The electron affinity of dysprosium (Dy) is 1.5 kJ/mol.

Ytterbium (Yb) has no positive electron affinity: its atomic anion is unbound.

For lutetium (Lu), the electron affinity is 23 kJ/mol.

Hafnium (Hf)'s electron affinity is 17 kJ/mol.